First-principles data

| Crystal | Symmetry | Case | Method | Sommerfeld constant [mJ/(mol K²)] | lab value |
|---|---|---|---|---|---|
| Mo1 Zr2 | Fmmm, no. 69 | - | PBEsol+DMFT | 12.483 | - |
| Ni2 Se3 | R-3c, no. 167 | (0001)-oriented surface, d_slab = 10.4 Å | PBEsol+DMFT | 11.965 | - |
| Zr2TiAl | Fm-3m | - | PBEsol+DMFT | 33.372 | - |
| WCo2Ni | I-4m2 | - | PBEsol+DMFT | 16.484 | - |
| Al2 C1 Mn2 Y1 | P4/mmm, no. 123 | - | PBEsol+DMFT | 33.252 | - |
| Hf1 Ni1 P1 | P-6m2, no. 187 | biaxially strained by +2.4% in the (0001) plane, cell otherwise fixed | PBEsol+DMFT | 4.635 | - |
| Al3 Ta4 Ti1 | Fmmm, no. 69 | - | PBEsol+DMFT | 19.712 | - |
| Ru1 Ta5 W4 | P4/mmm, no. 123 | - | PBEsol+DMFT | 11.54 | - |
| S8 V3 W1 | P-6m2, no. 187 | - | PBEsol+DMFT | 35.48 | - |
| Ni2 S6 V1 | C2/m, no. 12 | - | PBEsol+DMFT | 22.338 | - |
| Fe1 Ni2 Te4 | C2/m, no. 12 | (100) in-plane biaxial strain of +0.5% | PBEsol+DMFT | 21.161 | - |
| MoC | P63/mmc | on the lattice of MoN | PBEsol+DMFT | 2.078 | unstrained MoC (phase not stated): Sommerfeld coefficient = 4.4 mJ/(mol K²) (nearly stoichiometric, composition closest to 1:1) |
| Co4 Ru1 Zr1 | F-43m, no. 216 | biaxially strained by +2% in the (001) plane, cell otherwise fixed | PBEsol+DMFT | 80.16 | - |
| Co1 In1 Sc2 | P4/mmm, no. 123 | - | PBEsol+DMFT | 11.404 | - |
| Mg2 Ru1 Sn1 | P6_3/mmc, no. 194 | - | PBEsol+DMFT | 6.168 | - |
| Ag1 V2 Zr3 | P4/mmm, no. 123 | - | PBEsol+DMFT | 36.432 | - |
| VReP2 | P-3m1 | - | PBEsol+DMFT | 6.044 | - |
| Al3 Ni2 Ru4 Si1 Ti2 | I4mm, no. 107 | - | PBEsol+DMFT | 10.20 | - |
| V6Mn4CoPd | I4/mmm | - | PBEsol+DMFT | 43.15 | - |
| Fe3Cu4 | R3 | - | PBEsol+DMFT | 135.17 | - |
| Nb1 O1 | P4/nmm, no. 129 | at the lattice parameters of VO | PBEsol+DMFT | 1.704 | unstrained Nb1 O1 (ordered defect NaCl, Pm-3m): Sommerfeld coefficient = 2.48 mJ/(mol K²) |
| Mo1 Se3 Te1 Zr1 | P3m1, no. 156 | at a pressure of 2 GPa | PBEsol+DMFT | 5.178 | - |
| Al2 Co1 Fe1 Ir2 Sc2 | P-4m2, no. 115 | - | PBEsol+DMFT | 31.008 | - |
| Co4 Ga2 Mg1 V1 | P4/mmm, no. 123 | at the lattice parameters of MgVRh4Ga2 | PBEsol+DMFT | 47.712 | - |
| Nb1 Pd8 W1 | P4/m, no. 83 | - | PBEsol+DMFT | 14.85 | - |
| Au1 Ir1 Ni6 | P4/mmm, no. 123 | - | PBEsol+DMFT | 55.904 | - |
| Al5 Nb1 Rh4 | P4/mmm, no. 123 | - | PBEsol+DMFT | 7.46 | - |
| orthorhombic CaVO3 | Pnma, no. 62 | - | PBEsol+DMFT | 9.640 | Sommerfeld coefficient = 9.25 mJ/(mol K²) (below 20 K, by heat-pulse calorimetry, on a polycrystal) |
| Ba1 Fe1 Si3 | I4mm, no. 107 | (100)-oriented surface, d_slab = 8.5 Å | PBEsol+DMFT | 28.060 | - |
| Co4 Cu1 Ga5 | P4/mmm, no. 123 | (110)-oriented surface, d_slab = 4.0 Å | PBEsol+DMFT | 106.6 | - |
| Au4 Ti1 | I4/m, no. 87 | - | PBEsol+DMFT | 8.215 | - |
| Ag2 Cu1 S8 Ti3 | R-3m, no. 166 | - | PBEsol+DMFT | 10.08 | - |